Computed values

Pd$_{3}$V (P6$_{3}$/mmc, No. 194) by DFT-PBEsol → elastic constant C13 142.0 GPa, elastic constant C33 368.6 GPa, elastic constant C44 51.46 GPa, largest spin moment on one atom 0.960 μB, Poisson's ratio (Hill average) 0.341, longitudinal speed of sound in a polycrystal 5.385 km/s [experimental value: Pd3V (I4/mmm): longitudinal speed of sound 5.137 km/s (polycrystal, ultrasonic)]
AlGaRu$_{2}$ (P4/mmm, No. 123) by DFT-HSE06 → elastic constant C13 167.2 GPa, elastic constant C33 355.1 GPa, elastic constant C44 130.8 GPa, Poisson's ratio (Hill average) 0.286, longitudinal speed of sound in a polycrystal 6.384 km/s, transverse speed of sound in a polycrystal 3.493 km/s
Au3TaSSe3 (R3m) by DFT-PBEsol → elastic constant C13 27.25 GPa, elastic constant C33 58.65 GPa, elastic constant C44 22.73 GPa, Poisson's ratio (Hill average) 0.283, longitudinal speed of sound in a polycrystal 2.757 km/s, transverse speed of sound in a polycrystal 1.516 km/s
HfIrRhSn (I-4m2) by DFT-PBEsol → elastic constant C13 174.2 GPa, elastic constant C33 331.2 GPa, elastic constant C44 78.20 GPa, Poisson's ratio (Hill average) 0.337, longitudinal speed of sound in a polycrystal 4.618 km/s, transverse speed of sound in a polycrystal 2.288 km/s
CaSe$_{2}$Sn (R-3m, No. 166) by BEEF-vdW → elastic constant C13 31.80 GPa, elastic constant C33 74.34 GPa, elastic constant C44 35.54 GPa, Poisson's ratio (Hill average) 0.247, longitudinal speed of sound in a polycrystal 4.180 km/s, transverse speed of sound in a polycrystal 2.421 km/s
Ag$_{3}$Pt (I4/mmm, No. 139) by DFT-PBEsol → elastic constant C13 139.9 GPa, elastic constant C33 181.3 GPa, elastic constant C44 69.23 GPa, Poisson's ratio (Hill average) 0.370, longitudinal speed of sound in a polycrystal 3.978 km/s, transverse speed of sound in a polycrystal 1.806 km/s
CrNaTe$_{2}$ (R-3m, No. 166), using the AgCrTe$_{2}$ cell parameters by DFT-PBEsol (remark: doubtful: the result may have an error that comes from the set-up or the analysis) → elastic constant C13 45.02 GPa
Rh2ZnGe (P4/mmm) by DFT-HSE06 → elastic constant C13 149.2 GPa, elastic constant C33 264.0 GPa, elastic constant C44 39.05 GPa, Poisson's ratio (Hill average) 0.382, longitudinal speed of sound in a polycrystal 5.020 km/s, transverse speed of sound in a polycrystal 2.196 km/s
CaBi2S4 (R-3m) by rev-vdW-DF2 → elastic constant C13 20.31 GPa, elastic constant C33 40.73 GPa, elastic constant C44 22.01 GPa, Poisson's ratio (Hill average) 0.234
Br$_{6}$MgSn (P312, No. 149) by DFT-r2SCAN → elastic constant C13 19.36 GPa, elastic constant C33 59.47 GPa, elastic constant C44 16.07 GPa, Poisson's ratio (Hill average) 0.276, longitudinal speed of sound in a polycrystal 3.420 km/s, transverse speed of sound in a polycrystal 1.903 km/s
Ba$_{4}$BiITe$_{2}$ (I4/mmm, No. 139) by DFT-r2SCAN → elastic constant C13 8.06 GPa, elastic constant C33 57.86 GPa, elastic constant C44 10.11 GPa, Poisson's ratio (Hill average) 0.255, longitudinal speed of sound in a polycrystal 3.018 km/s, transverse speed of sound in a polycrystal 1.732 km/s
Cu$_{2}$Ir$_{2}$Ni (C2/m, No. 12) by DFT-PBEsol (remark: doubtful: it relaxed to a cell whose proportions differ from the given one's by over 8%) → elastic constant C13 144.3 GPa, elastic constant C33 399.2 GPa, elastic constant C44 92.39 GPa, largest spin moment on one atom 0.156 μB, Poisson's ratio (Hill average) 0.296, longitudinal speed of sound in a polycrystal 5.206 km/s
Cu$_{2}$InRh$_{3}$ (P4/mmm, No. 123) by DFT-PBEsol → elastic constant C13 177.3 GPa, elastic constant C33 266.0 GPa, elastic constant C44 114.3 GPa, largest spin moment on one atom 0.603 μB, Drude plasma energy (mean over directions) 4.918 eV, Drude plasma energy (in the basal plane) 5.022 eV
MgHgZn2S4 (I-42m) by DFT-PBEsol → elastic constant C13 58.90 GPa, elastic constant C33 93.11 GPa, elastic constant C44 32.80 GPa, Poisson's ratio (Hill average) 0.343, longitudinal speed of sound in a polycrystal 4.609 km/s, transverse speed of sound in a polycrystal 2.255 km/s